First-principles data

Crystal & Symmetry & experimental value & Method & Result \\
\hline
Zr2AlSi2 & Immm & - & r2SCAN meta-GGA & shear elastic modulus 85.7 GPa; Young's modulus 214 GPa; Poisson coefficient 0.25; volumetric mass density 5.14 g cm⁻³; bulk modulus 139 GPa; universal anisotropy factor A$_{U}$ 0.40 \\
La2YNi2B2N3 & I4/mmm & - & r2SCAN meta-GGA & shear elastic modulus 70.6 GPa; Young's modulus 184 GPa; Poisson coefficient 0.31; volumetric mass density 6.80 g cm⁻³; bulk modulus 158 GPa; universal anisotropy factor A$_{U}$ 0.98 \\
Sc4Ni3Ga & R-3m & - & r2SCAN meta-GGA & shear elastic modulus 49.4 GPa; Young's modulus 129 GPa; Poisson coefficient 0.30; volumetric mass density 5.40 g cm⁻³; bulk modulus 109 GPa; universal anisotropy factor A$_{U}$ 0.06 \\
SrCaAl & C2/m & - & r2SCAN meta-GGA & shear elastic modulus 13.7 GPa; Young's modulus 34.2 GPa; Poisson coefficient 0.25; volumetric mass density 2.24 g cm⁻³; bulk modulus 22.5 GPa; universal anisotropy factor A$_{U}$ 0.69 \\
Sm$_{2}$O$_{2}$(O$_{2}$) & C2/m & - & r2SCAN meta-GGA & shear elastic modulus 62 GPa; Young's modulus 164 GPa \\
BaBi$_{2}$O$_{5}$ & Cmcm & - & r2SCAN meta-GGA & shear elastic modulus 26 GPa; Young's modulus 73 GPa \\
Zn$_{3}$AsTe$_{2}$ & P$\bar{3}$m1 & - & r2SCAN+rVV10 & shear elastic modulus 15 GPa; Young's modulus 40 GPa \\
NaScGe2O6 pyroxene & - & bulk modulus = 79 GPa (single crystal, single-crystal X-ray diffraction in a diamond-anvil cell) & r2SCAN meta-GGA & shear elastic modulus 48.5 GPa; Young's modulus 122 GPa; Poisson coefficient 0.25; volumetric mass density 4.13 g cm⁻³; bulk modulus 76.8 GPa; universal anisotropy factor A$_{U}$ 0.86 \\
DyHg$_{2}$ & P6/mmm & - & r2SCAN meta-GGA & shear elastic modulus 34.1 GPa; Young's modulus 88.8 GPa; Poisson coefficient 0.30; volumetric mass density 13.2 g cm⁻³; bulk modulus 71.6 GPa; universal anisotropy factor A$_{U}$ 0.36 \\
Ca$_{2}$NBr (calcium nitride bromide) & R$\bar{3}$m & - & r2SCAN meta-GGA & shear elastic modulus 40.4 GPa; Young's modulus 99.4 GPa; Poisson coefficient 0.23; volumetric mass density 3.55 g cm⁻³; bulk modulus 60.8 GPa; universal anisotropy factor A$_{U}$ 0.19 \\
HfMo$_{3}$O$_{8}$ & P6$_{3}$mc & - & r2SCAN meta-GGA & shear elastic modulus 81 GPa; Young's modulus 210 GPa \\
GdIrSi & Pnma & - & r2SCAN meta-GGA & shear elastic modulus 67.3 GPa; Young's modulus 174 GPa; Poisson coefficient 0.29; volumetric mass density 11.5 g cm⁻³; bulk modulus 139 GPa; universal anisotropy factor A$_{U}$ 1.3 \\
Bi$_{4}$SiSe$_{7}$ & P$\bar{3}$m1 & - & r2SCAN+rVV10 & shear elastic modulus 22.7 GPa; Young's modulus 56.3 GPa; Poisson coefficient 0.24; volumetric mass density 7.11 g cm⁻³; bulk modulus 33.3 GPa; universal anisotropy factor A$_{U}$ 1.3 \\
MgRuGa2 & P21/c & - & r2SCAN meta-GGA & shear elastic modulus 47.0 GPa; Young's modulus 123 GPa; Poisson coefficient 0.30; volumetric mass density 6.68 g cm⁻³; bulk modulus 102 GPa; universal anisotropy factor A$_{U}$ 0.46 \\
FeNi$_{4}$ & Immm & Fe0.2Ni0.8 (alloy, fcc, Fm-3m): density = 8.65 g/cm³ (298 K) & r2SCAN meta-GGA & shear elastic modulus 98.6 GPa; Young's modulus 256 GPa; Poisson coefficient 0.30; volumetric mass density 8.97 g cm⁻³; bulk modulus 212 GPa; universal anisotropy factor A$_{U}$ 0.86 \\
Fe$_{2}$IrPt$_{9}$ & P4/mmm & - & r2SCAN meta-GGA & shear elastic modulus 91.5 GPa; Young's modulus 246 GPa; Poisson coefficient 0.34; volumetric mass density 19.3 g cm⁻³; bulk modulus 262 GPa; universal anisotropy factor A$_{U}$ 0.28 \\
Ca$_{3}$AuGe$_{3}$ & Pmmn & - & r2SCAN meta-GGA & shear elastic modulus 29 GPa; Young's modulus 74 GPa \\
Cu$_{15}$Mg$_{8}$CrO$_{32}$ & C2/m & - & r2SCAN+U & shear elastic modulus 31 GPa; Young's modulus 84 GPa \\
NiBi$_{3}$ & Pnma & density = 10.9 g/cm³ (single crystal, X-ray density, X-ray diffraction) & r2SCAN+rVV10 & shear elastic modulus 13.6 GPa; Young's modulus 36.7 GPa; Poisson coefficient 0.35; volumetric mass density 10.9 g cm⁻³; bulk modulus 37.1 GPa \\
Sr$_{3}$Mo$_{2}$O$_{7}$ & Immm & - & r2SCAN+U & shear elastic modulus 78.7 GPa; Young's modulus 202 GPa; Poisson coefficient 0.28; volumetric mass density 5.72 g cm⁻³; bulk modulus 154 GPa; universal anisotropy factor A$_{U}$ 0.47 \\
Cs2PdI2Br4 & I4/mmm, No. 139 & - & r2SCAN+rVV10 & shear elastic modulus 8.2 GPa; Young's modulus 21.5 GPa; Poisson coefficient 0.31; volumetric mass density 4.99 g cm⁻³; bulk modulus 18.3 GPa; universal anisotropy factor A$_{U}$ 4.2 \\
CaPdAl$_{3}$ & Pnma & - & r2SCAN meta-GGA & shear elastic modulus 42.8 GPa; Young's modulus 109 GPa; Poisson coefficient 0.27; volumetric mass density 3.91 g cm⁻³; bulk modulus 79.4 GPa; universal anisotropy factor A$_{U}$ 0.32 \\
Ir6Sn2B & Fm-3m & - & r2SCAN meta-GGA & shear elastic modulus 125 GPa; Young's modulus 326 GPa; Poisson coefficient 0.30; volumetric mass density 17.7 g cm⁻³; bulk modulus 275 GPa; universal anisotropy factor A$_{U}$ 0.00 \\
Zr$_{2}$BeB$_{3}$ & P$\bar{6}$m2 & - & r2SCAN meta-GGA & shear elastic modulus 191 GPa; Young's modulus 439 GPa \\
YMg$_{4}$Ga$_{2}$ & Cmmm & - & r2SCAN meta-GGA & shear elastic modulus 33.1 GPa; Young's modulus 82.6 GPa; Poisson coefficient 0.25; volumetric mass density 3.58 g cm⁻³; bulk modulus 54.4 GPa; universal anisotropy factor A$_{U}$ 0.42 \\
CaPd$_{5}$Si & P4/mmm & - & r2SCAN meta-GGA & shear elastic modulus 47.6 GPa; Young's modulus 127 GPa; Poisson coefficient 0.34; volumetric mass density 8.74 g cm⁻³; bulk modulus 132 GPa; universal anisotropy factor A$_{U}$ 0.63 \\
Ag3ZnGaAl & P21/m & - & r2SCAN meta-GGA & shear elastic modulus 19.3 GPa; Young's modulus 54.2 GPa; Poisson coefficient 0.41; volumetric mass density 8.23 g cm⁻³; bulk modulus 95.0 GPa; universal anisotropy factor A$_{U}$ 5.0 \\
Ti2ZnC & P63/mmc & - & r2SCAN meta-GGA & shear elastic modulus 75.3 GPa; Young's modulus 190 GPa; Poisson coefficient 0.26; volumetric mass density 5.25 g cm⁻³; bulk modulus 131 GPa; universal anisotropy factor A$_{U}$ 0.88 \\
Y$_{5}$MgCu$_{4}$ & P4/mmm & - & r2SCAN meta-GGA & shear elastic modulus 31.9 GPa; Young's modulus 81.8 GPa; Poisson coefficient 0.28; volumetric mass density 5.40 g cm⁻³; bulk modulus 62.4 GPa; universal anisotropy factor A$_{U}$ 0.17 \\
HfZrGe & P$\bar{6}$2m & - & r2SCAN meta-GGA & shear elastic modulus 82.4 GPa; Young's modulus 205 GPa; Poisson coefficient 0.25; volumetric mass density 9.55 g cm⁻³; bulk modulus 134 GPa; universal anisotropy factor A$_{U}$ 0.20 \\
FePd$_{2}$Pt & P4/mmm & - & r2SCAN meta-GGA & shear elastic modulus 74.5 GPa; Young's modulus 200 GPa; Poisson coefficient 0.34; volumetric mass density 13.3 g cm⁻³; bulk modulus 206 GPa; universal anisotropy factor A$_{U}$ 0.77 \\
CsBaAsS$_{4}$ & Pnma & - & r2SCAN+rVV10 & shear elastic modulus 11.3 GPa; Young's modulus 29.4 GPa; Poisson coefficient 0.30; volumetric mass density 3.82 g cm⁻³; bulk modulus 24.3 GPa; universal anisotropy factor A$_{U}$ 1.4 \\